{"compound": "Bi2O9Si3", "space_group": "P63/m", "system": "conduction electrons", "method": "r2SCAN with spin–orbit coupling", "Seebeck coefficient at 300 K and a carrier concentration of 1e+18 cm⁻³ [μV/K]": -554, "Seebeck coefficient at 300 K and a carrier concentration of 1e+19 cm⁻³ [μV/K]": -357, "Seebeck coefficient at 300 K and a carrier concentration of 1e+20 cm⁻³ [μV/K]": -172, "Seebeck coefficient at 300 K and a carrier concentration of 1e+21 cm⁻³ [μV/K]": -56}
{"compound": "CoPd2Al3", "space_group": "P4/mmm", "method": "r2SCAN with spin–orbit coupling", "orbital moment μ_L of Co for spins parallel to the a axis [μB]": 0.037}
{"compound": "4H-SiC", "space_group": "P63mc", "system": "S on C's site next to interstitial H", "method": "DFT-HSE06", "remark": "S_C–H_i(+3) is lower with its parts further apart", "total magnetic moment in charge state +3 [μB]": 0}
{"compound": "Be2TeS", "space_group": "P2/m", "method": "mBJ", "remark": "doubtful", "reciprocal of the direction-averaged inverse hole effective mass [m0]": 0.437}
{"compound": "CdPb2Se4Sn", "space_group": "R3m", "method": "MACE-MPA-0 (machine-learned potential)", "bulk modulus [GPa]": 48}
{"compound": "InLaOP", "space_group": "R-3m", "system": "p-type carriers", "method": "r2SCAN with spin–orbit coupling", "Seebeck coefficient at 900 K and a carrier concentration of 1e+18 cm⁻³ [μV/K]": 722, "Seebeck coefficient at 900 K and a carrier concentration of 1e+19 cm⁻³ [μV/K]": 523, "Seebeck coefficient at 900 K and a carrier concentration of 1e+20 cm⁻³ [μV/K]": 326, "Seebeck coefficient at 900 K and a carrier concentration of 1e+21 cm⁻³ [μV/K]": 140}
{"compound": "CaAg2F8", "space_group": "I422", "method": "DFT-r2SCAN", "nearest-neighbour bond length d(Ag–F) [Å]": 1.93, "nearest-neighbour bond length d(Ca–F) [Å]": 2.36}
{"compound": "Hf2TiZn6", "space_group": "P6/mmm", "method": "DFT-r2SCAN", "remark": "metallic, and in good metals electrons carry most of the heat", "bulk modulus divided by modulus of rigidity": 1.53, "longitudinal wave velocity [km s⁻¹]": 4.90, "shear sound velocity [km s⁻¹]": 2.90, "average acoustic velocity [km s⁻¹]": 3.21, "Debye temperature (Θ_D) [K]": 379, "minimum lattice thermal conductivity [W/(m K)]": 0.94}
{"compound": "Fm-3m Al(111)/Fm-3m Li2O(111) interface", "method": "r2SCAN+rVV10 with HSE06 band edges", "remark": "this method failed a lab check: a barrier's change between two metals on one substrate", "n-SBH [eV]": 2.46, "p-SBH [eV]": 4.21}
{"compound": "F6Rb2Th", "space_group": "P-62m", "system": "Rb_i defect", "method": "r2SCAN with HSE06 band edges", "remark": "further charges may be stable", "ZPL energy for hole capture by the 0 charge state [eV]": 7.13, "d_FC (hole capture, initial charge state 0) [eV]": 1.45, "average phonon energy for hole capture in charge state 0 [meV]": 47, "Huang–Rhys factor S (lower bound, hole capture, q = 0)": 30.9, "classical hole capture barrier (q = 0) [eV]": 5.57, "luminescence band maximum for radiative capture of a hole by the defect with charge 0 [eV]": 5.68}
{"compound": "Mg2MnWO6", "space_group": "R3", "method": "r2SCAN+U", "band gap pressure coefficient [meV/GPa]": -30.1, "computed volume deformation potential of the band gap a_V [eV]": 4.43, "computed derivative of the smallest direct gap with respect to ln V [eV]": 4.51, "volume scaling exponent of the magnetic moment": 0.12, "incompressibility K [GPa]": 147}
{"compound": "Ti4CrZn3", "space_group": "P4/mmm", "method": "DFT-r2SCAN", "3d-projected electron count per Ti site in the occupied bands": 3.1, "occupied Ti 3d band centre relative to E_F [eV]": -1.46, "3d-projected electron count per Cr site in the occupied bands": 5.2, "occupied Cr 3d band centre relative to E_F [eV]": -1.57, "3d-projected electron count per Zn site in the occupied bands": 9.9, "occupied Zn 3d band centre relative to E_F [eV]": -7.24}
{"compound": "TmAcW2N6", "space_group": "C2/c", "method": "DFT-r2SCAN", "Frohlich mass (hole) [m0]": 1.1, "electron Fröhlich mass [m0]": 1.6}
{"compound": "CoNi8Pt2", "space_group": "C2/m", "method": "DFT-PBEsol", "density of states within about 0.4 eV of the Fermi energy [states/eV per atom]": 1.380, "degree of spin polarisation around E_F [%]": -57.51, "max. atomic spin moment m_s [μB]": 1.884}
{"compound": "GaPd2", "space_group": "Pnma", "method": "revTPSS", "cell parameter a [Å]": 5.441, "b-axis lattice constant [Å]": 4.056, "cell parameter along the c axis [Å]": 7.771, "lab value": "a = 5.493, b = 4.064, c = 7.814 Å (diffraction, on the paper's own axes)"}
{"compound": "Rb2S2SeV", "space_group": "C2/m", "method": "r2SCAN+rVV10", "average Bader volume per Rb atom [Å3]": 28.7, "average Bader volume per V atom [Å3]": 10.6, "average Bader volume per Se atom [Å3]": 43.5, "average Bader volume per S atom [Å3]": 35.6}